Crystal  Symmetry  Case  Theory  Remark  Result  experiment
sodium hexabromoplatinate(IV)  P-3  -  r2SCAN+rVV10  -  magnetic moment per atom 0.00 Bohr magnetons per atom  -
B2NAs  P-4m2  -  revTPSS  -  volume 9.5 A^3/atom  -
PdNiTi2  Pmmn  -  r²SCAN  -  maximum local magnetic moment 0.26 μB; net magnetization 0.13 T; absolute DOS spin polarization at E_F 5 %; energy of the lowest non-ferromagnetic order relative to the ferromagnetic state 0.0 meV per magnetic atom  -
Sr2PBr  R-3m  -  r2SCAN+rVV10  -  volume 31.3 A^3/atom  -
GeAs2S5  P21  -  HSE  -  theoretical band-gap energy 3.26 eV  -
Fe2NaO4  P2/m  -  r2SCAN+U  -  maximum local magnetic moment 4.00 μB; net magnetization 1.00 T  -
Mo  Im-3m  -  GGA-PBEsol  -  volume 15.3 A^3/atom  volume = 15.58 Å³/atom (diffraction)
AlBi2ScO6  R3  -  SevenNet-l3i5 (machine-learned potential)  without LO-TO splitting  ω_max(Γ) 578 1/cm  -
Pd3Na8As  R3m  -  r²SCAN  -  total solar absorptance of a smooth, flat surface 37 %; localized surface plasmon resonance quality factor −ε_1/ε_2 at 633 nm 0.66; reflectance at 633 nm 57 %; light transmittance τ_v of a layer of thickness 10 nm under daylight illumination 50 %; ΔR between polarizations at 633 nm 7 points; ratio of the second-largest to the largest principal plasma energy 1  -
MgTe2O5  P42/nbc  -  HSEsol  -  theoretical smallest direct gap 4.66 eV; theoretical E_gap with SO coupling 4.60 eV; D_calc 5.18 g/cc; decomposition energy ΔE_d (compound minus competing phases) 10 meV per atom  -
Ruddlesden-Popper Ba2SnO4  I4/mmm  -  an independent-particle absorption spectrum (r2SCAN+rVV10, shifted to HSE06's gap)  -  birefringence Δn at 589 nm 0.044; n at 589 nm 1.99; theoretical offset of the absorption edge above E_g 0.39 eV  -
TiNaCl4  Cmcm  -  r2SCAN+rVV10  -  volume 23.3 A^3/atom  -
Mg2SrN2  P-3m1  -0.8% equibiaxial strain in (0001)  GGA-PBEsol  -  longitudinal wave speed c_L in a polycrystal 7.273 km s⁻¹; isotropic aggregate V_S 4.411 km s⁻¹; Debye temperature from elastic constants 601.2 K  -
cadmium cobaltite spinel  -  -  r²SCAN  -  heat of formation -1.32 eV atom⁻¹  -
magnesium perchlorate  R-3  -  r²SCAN  -  D_calc 2.47 g/cc; decomposition energy ΔE_d (compound minus competing phases) 80 meV per atom; cohesive energy 2.99 eV atom⁻¹  Mg(ClO4)2 (P21/c): density = 2.6 g/cm³ (given as specific gravity)
RuTaN  P4/nmm  -  PET-OMAD-S (machine-learned potential)  without LO-TO splitting  ω_max(Γ) 588 1/cm  -
zirconium silicate  I41/amd  -  HSE06@PBE  -  theoretical band-gap energy 6.89 eV  band gap = 7.1 eV (estimate from synchrotron-excited luminescence spectra)
K2MnH6  Fm-3m  -  GGA-PBE  -  D_calc 1.65 g/cc; decomposition energy ΔE_d (compound minus competing phases) -7 meV per atom; cohesive energy 2.24 eV atom⁻¹  -
TaNiBe  Imma  -  r²SCAN  -  magnetic moment per atom 0.28 Bohr magnetons per atom  -
LuCl3  Immm  -  GGA-PBE  -  heat of formation -2.25 eV atom⁻¹  LuCl3 (C2/m): formation enthalpy = -227.9 kcal/mol, or -2.471 eV/atom (298 K)
Pd2CaBr6  P-31c  -  r²SCAN  -  heat of formation -0.94 eV atom⁻¹  -
AlInS3  Cc  -  r²SCAN  -  electronic part of the relative permittivity at the r²SCAN level 5.24  -
ThCr2Si2-type Co2SrSi2  I4/mmm  -  PET-OMAD-S (machine-learned potential)  -  bulk modulus 88 GPa  -
ScCrS3  P6322  -  HSE06+D3  -  magnetic moment per atom 0.00 Bohr magnetons per atom  -